At the r2SCAN meta-GGA level, CuFeVO5 [#62] (remark: not an altermagnet) shows a current spin polarization along the optimal direction of 0.00 %, a maximum altermagnetic spin splitting of 0.00 eV and a mean altermagnetic spin-splitting energy ⟨ΔE⟩ of 0.000 eV.
At the r²SCAN+SOC level, KLiLa2Br8 [P2/m] shows a valence-band spin-splitting energy of 0.00 meV, a k-linear spin-splitting coefficient of the valence band of 0.00 eV Å, a spin splitting Δ_CB of 0.00 meV and a spin-splitting coefficient α_CB of 0.00 eV Å.
According to r2SCAN meta-GGA, MoRhPt [Imm2] has a density of states at the Fermi level of 0.59 per eV per atom.
According to r2SCAN meta-GGA, (NH4)4(HTeOF3)(HTeSO5F3)(SO4) [#1] has an electronic band gap at the r2SCAN level without SOC of 5.09 eV.
At the r²SCAN+U level, Ni3Fe2V(PO4)6 [#146] shows an intraband plasma frequency of 0.50 eV, a Fermi velocity v_F (rms) of 0.75 ×10⁵ m/s, a bulk resistivity × electron mean free path of 160 ×10⁻¹⁶ Ω m², a minimum unscreened plasma frequency of 0.32 eV, a ħω_p (max) of 0.57 eV and a figure of merit ρλ along the optimal transport axis of 129 ×10⁻¹⁶ Ω m².
At the r2SCAN meta-GGA level, Cu2MnGeS4 [#121] shows a F_vib including zero-point energy at 50 K of 38 meV atom⁻¹, a F_vib including zero-point energy at 100 K of 35 meV atom⁻¹, a F_vib including zero-point energy at 200 K of 18 meV atom⁻¹, a F_vib including zero-point energy at 298 K of -9 meV atom⁻¹, a F_vib including zero-point energy at 600 K of -132 meV atom⁻¹ and a F_vib including zero-point energy at 1000 K of -355 meV atom⁻¹.
According to r2SCAN meta-GGA, Y6CuAl5 [#65] has a V/N of 23 Å³/atom.
According to r²SCAN+U, TiNbO4 [P-1] has a calculated minimum direct band gap of 1.17 eV.
According to PET-OMat-S (machine-learned potential), Sr2ScAg3 [#123] has a ΔH_f of -0.2 eV atom⁻¹.
In experiments on SnSeS (alloy, P-3m1), the band gap is 1.59 eV (nanostructure, diffuse reflectance). According to r²SCAN+rVV10, Janus SnSeS [#156] has a calculated E_gap of 1.2 eV.
According to r2SCAN meta-GGA, Cu2MgSiSe4 [#31] has a highest electromechanical coupling k² in the thickness-shear mode of 0.7 %, a maximum effective transverse piezoelectric coefficient e_31,f of 0.20 C/m² and a maximum energy harvesting figure of merit of 0.5 GPa.
According to r2SCAN meta-GGA, LaCo2 [#191] has a G of 37 GPa and a Young's modulus of 97 GPa.
At the r²SCAN+SOC level, TaMo2SiC4 [#156] shows a V/N of 13 Å³/atom.
According to r²SCAN+rVV10, orthorhombic Ti2Se(100)/cubic Cu(100) has a work of separation of 2.93 J/m², a shortest film–substrate distance of 2.39 Å and a work function of Ti2Se minus that of Cu of -0.767 eV.
At the DFT (PBEsol) level, BaMgZn2 [R3m] (-1% uniaxial strain along [0001]) shows a mean density of states in a window of roughly ±0.2 eV centred on E_F of 0.746 states/eV per atom, an average Fermi velocity of 3.847 10⁵ m/s, a strain energy per atom of 0.332 meV atom⁻¹ and an applied uniaxial stress (σ > 0 for tension) of -0.406 GPa.
According to r2SCAN meta-GGA, neutral interstitial B in Nb5Si4 [#193] (supercell of 36 atoms) has a greatest distance moved by any host atom of 0.369 Å.
At the r²SCAN+U level, Ba3Fe2ScO8 [#13] shows a mass density of 5.27 g/cm^3.
At the r²SCAN+rVV10 level, Cs8At3Cl4 [#12] shows a distance between the nearest cesium and chlorine atoms of 3.50 Å and a distance between the nearest cesium and astatine atoms of 3.70 Å.
At the r²SCAN with HSE06 band edges level, a Cu vacancy in CaCuN [#131] (at the chemical potential limit most favorable to the defect) shows a formation energy at the VBM for charge state 0 of 2.09 eV and a formation energy at the VBM for charge state -1 of 2.17 eV.
At the r2SCAN meta-GGA level, Sr2MgCu3As4 [#115] shows an unscreened plasma energy of the conduction electrons of 4.35 eV, a smallest eigenvalue of the unscreened plasma frequency tensor of 0.52 eV, a lowest plasmon frequency of 14.35 eV, a solar absorptivity of the opaque material of 55 %, a luminous transmittance T_lum for a 10 nm thin film of 42 % and a hyperbolic spectral bandwidth Δ(ħω) of 1.08 eV.
At the r2SCAN meta-GGA level, Mg2Pt3Si2 [R3m] shows a DOS(E_F) (with SOC) of 0.50 per eV per atom and a binding energy per atom relative to free atoms (SOC included) of 4.67 eV atom⁻¹.
According to r²SCAN+rVV10, Mg4MnTe5 [#82] (remark: without LO-TO splitting) has a top zone-centre optical mode of 265 1/cm.
According to r²SCAN+rVV10, At2Cl [#5] has a mass density of 6.34 g/cm^3 and a DFT+SOC formation energy of -0.258 eV atom⁻¹.
At the r2SCAN meta-GGA level, ScNi8P2 [C2/m] shows an intraband plasma frequency of 3.27 eV, a Fermi velocity v_F (rms) of 2.74 ×10⁵ m/s, a bulk resistivity × electron mean free path of 13.6 ×10⁻¹⁶ Ω m², a minimum unscreened plasma frequency of 2.88 eV, a ħω_p (max) of 3.68 eV and a figure of merit ρλ along the optimal transport axis of 11.2 ×10⁻¹⁶ Ω m².